[r²SCAN] CsCl-type YbZn: volume = 22.3 A^3/atom [measured: volume = 23.90 Å³/atom (diffraction)]
[r2SCAN+U] RuVO2F6 (P1) (remark: the magnetic order is undecided): largest local moment = 0.89 Bohr magnetons, J_s = 0.03 T, absolute spin polarisation at the Fermi level = 65 %, energy of the lowest non-ferromagnetic order relative to the ferromagnetic state = -65 meV per magnetic atom
[r²SCAN] Yb (Fm-3m): volume = 35.1 A^3/atom [measured: volume = 41.28 Å³/atom (diffraction)]
[r²SCAN] LiAlF4 (F-43m): mass density = 1.36 g cm⁻³, formation energy ΔE_cp relative to the most competing phases = 128 meV/atom, E_coh = 4.97 eV per atom
[PET-OMat-S+D3(BJ) (machine-learned potential)] GeSiC2 (P-6m2), -3% uniaxial strain along [1-100]: energy relative to the unstrained structure = 14.21 meV/atom, uniaxial stress σ (positive in tension) = -11.27 GPa
[a learned potential, quasi-harmonic to first order, on a structure that the potential relaxed and DFT didn't] Tb3Rh4In (P4/mmm): orientationally averaged coefficient of linear thermal expansion α at room temperature from a machine-learned interatomic potential = 10.6 ppm/K, average coefficient of linear thermal expansion between 300 and 1000 K from a machine-learned interatomic potential = 10.9 ppm/K, Grüneisen parameter γ at room temperature (MLIP) = 1.85, MLIP-predicted isochoric thermal pressure coefficient at room temperature = 3.98 MPa/K, α_a(300 K) from a machine-learned interatomic potential = 11.8 ppm/K, b-axis CTE at room temperature (ML potential) = 11.8 ppm/K
[HSEsol] La4N2Se3 (Pnnm), (100) face, 7.2 Å film: calculated E_g^dir = 2.189 eV
[r²SCAN] Pd3Po2 (R32): calculated E_g = 0.00 eV
[r2SCAN, for the best-conducting or the mean polarisation] SrPtSb (P-6m2) (remark: above a zero of ε1 at 0.97 eV that is too damped to count): lowest plasmon energy (best-conducting or mean polarization) = 3.32 eV
[r2SCAN+rVV10] Ca2PdBr6 (C2/m): mass density = 4.13 g cm⁻³, formation energy ΔE_cp relative to the most competing phases = 137 meV/atom, E_coh = 3.50 eV per atom
[GGA-PBEsol] layered alpha-LiAlO2, -3% uniaxial strain along [0001]: ⟨ε_⊥⟩ = 0.231 %
[MACE-MPA-0+D3(BJ) (machine-learned potential)] LuGaO3 (R3c), (11-20) face, 5.4 Å film: γ_surf = 1.45 J/m^2
[GGA-PBEsol] AuPd2AgSn2 (P-3m1): incompressibility = 132 GPa
[RPBE] PtPdSi (Pm): calculated E_g = 0.00 eV
[GGA-PBE] PbGeS3 (P21/c): mass density = 4.20 g cm⁻³, formation energy ΔE_cp relative to the most competing phases = 8 meV/atom, E_coh = 3.61 eV per atom [measured: density = 5.05 g/cm³ (monoclinic)]
[r²SCAN] TaWCo6 (P-6m2): ΔH_f = 0.02 eV per atom
[GGA-PBEsol] InP, at 2 GPa: volume = 24.6 A^3/atom [measured: InP (F-43m) at ambient pressure: volume = 25.03 Å³/atom (diffraction)]
[r2SCAN+rVV10] TiReRuSb (P4/nmm): magnetic moment = 0.00 Bohr magnetons per atom
[r²SCAN] KLaZr2O6 (P4/mmm), on the lattice of KLaTi2O6: calculated E_g^dir = 3.773 eV
[r²SCAN] Cs2TlAgF6 (Fm-3m): mass density = 5.98 g cm⁻³, E_coh = 3.48 eV per atom
[GGA-PBEsol] MgBe7 (P-6m2): ΔH_f = 0.26 eV per atom
[r2SCAN+rVV10] ZrNbAs (I4/mmm): mass density = 7.84 g cm⁻³, E_coh = 6.25 eV per atom, density of states at the Fermi energy = 0.486 per eV per atom
[r²SCAN] TaOF3 (Cmcm): mass density = 6.36 g cm⁻³, formation energy ΔE_cp relative to the most competing phases = -36 meV/atom, E_coh = 6.11 eV per atom
[GGA-PBEsol] YCdPb (F-43m): incompressibility = 51 GPa
[r²SCAN] PbBiO2Cl (P4/mmm): clamped-ion dielectric permittivity ε(∞) = 5.34, minimum optical phonon frequency at q = 0 = 24 cm^-1, maximum phonon frequency ω_max at Γ (with NAC) = 506 cm^-1, average frequency ω_avg of the polar lattice vibrations = 99 cm^-1
[r²SCAN] Ni4GeSi3 (Pm): mass density = 6.64 g cm⁻³, formation energy ΔE_cp relative to the most competing phases = 23 meV/atom, E_coh = 4.97 eV per atom, density of states at the Fermi energy = 0.26 per eV per atom
[GGA-PBEsol] TaW2N3 (P-6m2): minimum optical phonon frequency ω_min at the Γ point (imaginary modes negative) = 103.0 cm^-1, e-ph resistivity at room temperature (I ∥ ab) = 36.73 μΩ-cm, e-ph resistivity at room temperature (I ∥ c) = 47.20 μΩ-cm, EPC constant λ = 1.385, electronic mean free path at room temperature = 2.233 nm
[r²SCAN] SrTiO3 (R3m): ΔH_f = -3.45 eV per atom [measured: SrTiO3 (Pm-3m): formation enthalpy = -400.9 kcal/mol (298 K)]
[GGA-PBEsol] PdPtSn2 (P-3m1): intrinsic resistivity at 300 K = 8.7 μΩ-cm
[GGA-PBE] Rb2SbF5 (Cmcm): mass density = 3.86 g cm⁻³, formation energy ΔE_cp relative to the most competing phases = -43 meV/atom, E_coh = 3.87 eV per atom
[r2SCAN+rVV10] SrGe2S5 (Fd-3m): volume = 24.6 A^3/atom
[PET-MAD-S 1.6 (machine-learned potential)] antifluorite K2S, at 6 GPa: κ_l,avg (300 K) = 8.426 W/m-K, average lattice thermal conductivity of the isotopically pure crystal at room temperature = 8.500 W/m-K